## barium gold germanide (Ba3Au2Ge4) (space group C2/m)
DFT-r2SCAN results
calculated band gap: 0.00 eV

## Al5As4Sb (space group I-4), +1.5% uniaxial strain along [001]
PET-MAD-S 1.6 (machine-learned potential) results
volume: 24.3 Å³/atom

## hexagonal FeGe (space group P6/mmm)
revPBE+D3 results
a: 4.905 angstrom
c lattice constant: 3.990 angstrom
expt.: a = 4.995, c = 4.053 Å (hexagonal B35 (CoSn-type) kagome, undistorted 1x1x1, single crystal, 300 K, single-crystal X-ray diffraction)

## intermetallic Y3Pt2Ag (space group Cmmm)
DFT-r2SCAN results
spectral extent of optical hyperbolicity: 0.00 eV
mean ε2 over 800–2500 nm (interband only, no Drude term): 20

## lanthanum cobalt boride (La3Co13B2) (space group P6/mmm)
DFT-r2SCAN results
local magnetic moment on B: -0.07 μB

## cinnabar HgTe, +1% biaxial strain in the (11-20) plane
DFT-HSE06 results
a: 4.742 angstrom
c lattice constant: 10.43 angstrom
crystal density: 8.076 g/cc
mean nearest-neighbour distance: 2.692 angstrom
shortest Hg–X distance (X in the first shell): 2.691 angstrom
maximum distance from Hg to its first-shell neighbors: 2.692 angstrom
expt.: unstrained HgTe (F-43m): density = 8.079 g/cm³ (single crystal, 290 K)

## Na2Cd(SO4)2·4H2O (space group P21/c)
DFT-r2SCAN results
dNN(H–O): 0.98 angstrom
dNN(S–O): 1.47 angstrom
dNN(Cd–O): 2.27 angstrom
dNN(Na–O): 2.35 angstrom

## KU2P3O14 (space group Pbcn)
DFT-r2SCAN results
volume: 15.7 Å³/atom